First-principles data

compound  symmetry  case  functional  remark  result  measured
Cs4RhO4  C2/m  (010) surface, 13.2 Å film  HISS  -  largest spin moment on one atom 1.617 μB  -
Ba2ZrTiO6  P4mm  Bi substituting for Zr, 1 in 4  r²SCAN  -  largest spin moment on one atom 0.171 μB  -
Cs2FeF5  P4/mmm  -  HSE  -  largest spin moment on one atom 4.230 μB  -
fluorite-type CrO2  Fm-3m  -  GGA-PBEsol  -  largest spin moment on one atom 2.147 μB  -
monoclinic CoCuF6  C2/m  copper-site cadmium, 1 out of 4  HSE  -  largest spin moment on one atom 3.264 μB  -
monoclinic Cu2CoCrO4  C2/m  oxygen-site chlorine (next to 3 Co and 1 Cu), 1 out of 16  optB88-vdW  -  largest spin moment on one atom 2.642 μB  -
triclinic Fe2P2N3Br3  P1  -  r²SCAN  -  largest spin moment on one atom 3.456 μB  -
VSeBr  P21/m  -  HSE06+D3(BJ)  -  largest spin moment on one atom 2.014 μB  -
tetragonal ScFeO3  P4mm  -  r²SCAN0  -  largest spin moment on one atom 4.155 μB; median energy of the optical transitions 9.858 eV  ScFeO3 (R3c): ordered moment = 3.71 μB (for Fe, roughly, at 5 K)
tetragonal NiCr2O4  I41/amd  -  HSE  -  largest spin moment on one atom 2.891 μB  NiCr2O4 (Fddd): ordered moment = 1.83 μB (for Ni, 2 K, neutron powder diffraction)
tetragonal Ta2VO6  P42/mnm  -  mTASK  not the ground state  largest spin moment on one atom 2.664 μB  -
trigonal Pu2O2S  P-3m1  -  HSE  -  largest spin moment on one atom 4.302 μB  -
Ba2LaRuO6  P-1  -  TASK  not the ground state  largest spin moment on one atom 2.174 μB  ordered moment = 1.96 μB (powder, for Ru, neutron diffraction)
orthorhombic CuSiSO2  Pmc21  P = 2 GPa  rVV10  doubtful: the k-mesh, or the interpolation on it, may be too coarse  largest spin moment on one atom 0.231 μB  -
rhombohedral CdLa2MnO6  R3  ordered, space group R3, 71% unlike pairs  HSE  -  largest spin moment on one atom 2.791 μB; energy relative to the R-3 order 139.2 meV/atom  -
trigonal CsInVCl6  P312  AFM ↑↓↑↓  HSE  -  largest spin moment on one atom 2.616 μB; energy relative to the parallel start -0.016 meV per V atom  -